Q: What does optB88-vdW give for Nb2W2C3 (#139)?
A: The atomic volume is 12.1 Å³/atom.

Q: What does r²SCAN give for NaNCO (#160) (-1% biaxial strain in the (11-20) plane)?
A: The atomic volume is 13.6 Å³/atom.
Measurements on unstrained NaNCO (R3m) find a volume of 13.93 Å³/atom (diffraction).

Q: What does PET-OMAD-S (machine-learned potential) give for KInSe2 (#140)?
A: The atomic volume is 27.6 Å³/atom.
In experiments on KInSe2 (C2/c), the volume is 31.17 Å³/atom (diffraction).

Q: What does r²SCAN+rVV10 give for YBi2Cu2O4Se2 (I4/mmm)?
A: The atomic volume is 16.6 Å³/atom.
When YBi2Cu2O4Se2 (I4/mmm) is measured, the volume is 16.58 Å³/atom (diffraction).

Task: estimate the GGA-PBE result for Li2SrGeO4 (#121).
Answer: atomic volume 12.1 Å³/atom

Task: estimate the r²SCAN result for KLaPdO3 (C2/m).
Answer: atomic volume 16.0 Å³/atom
Measurements on KLaPdO3 (C2/m) find a volume of 15.97 Å³/atom (294 K, diffraction).

Task: estimate the r²SCAN+rVV10 result for KCa2Mg2As3 (#166).
Answer: atomic volume 26.0 Å³/atom

Task: estimate the GGA-PBEsol result for B2SbP (#115).
Answer: atomic volume 14.5 Å³/atom

Q: What does r²SCAN+D4 give for AuSiAs (#160)?
A: The atomic volume is 22.3 Å³/atom.

Task: estimate the PET-OMat-S (machine-learned potential) result for α-Sn (#227) (at 1.5 GPa).
Answer: atomic volume 35.4 Å³/atom
Measurements on Sn (Fd-3m) at ambient pressure find a volume of 34.19 Å³/atom (diffraction).

Q: What does r²SCAN give for WNi3Si4 (#146)?
A: The atomic volume is 12.1 Å³/atom.

Task: estimate the HSE06 result for Sc(CN2)F (#47).
Answer: atomic volume 14.3 Å³/atom

Task: estimate the r²SCAN result for TaTiC2 (P4/mmm) (1 + 1 superlattice).
Answer: atomic volume 10.7 Å³/atom

Task: estimate the r²SCAN+U result for CaMoF6 (#2).
Answer: atomic volume 17.4 Å³/atom

Q: What does PET-MAD-S 1.6 (machine-learned potential) give for YGaN2 (#115) (at 7.5 GPa)?
A: The atomic volume is 13.9 Å³/atom.

Q: What does r²SCAN+D3 give for Bi3SbTe3 (#160)?
A: The atomic volume is 34.0 Å³/atom.

Q: What does r²SCAN give for CdZnGe2As4 (I-4)?
A: The atomic volume is 23.9 Å³/atom.

Q: What does GGA-PBEsol give for wurtzite ZnS (+2% biaxial strain in the (0001) plane)?
A: The atomic volume is 19.7 Å³/atom.
Experimentally, unstrained ZnS (P63mc) has a volume of 19.81 Å³/atom (diffraction).

Q: What does GGA-PBE give for MgPt (#221)?
A: The atomic volume is 15.9 Å³/atom.

Task: estimate the optB88-vdW result for TiMo (Pm-3m).
Answer: atomic volume 15.7 Å³/atom

Task: estimate the GGA-PBE result for RuCoGa2 (#123).
Answer: atomic volume 13.0 Å³/atom

Task: estimate the r²SCAN result for CeIr2Al (R-3m).
Answer: atomic volume 17.6 Å³/atom

Task: estimate the r²SCAN+rVV10 result for rhombohedral Ni3Se2 (#155).
Answer: atomic volume 14.7 Å³/atom
Experiment gives it a volume of 15.21 Å³/atom (diffraction).

Task: estimate the r²SCAN result for UMnB4 (#65).
Answer: atomic volume 9.7 Å³/atom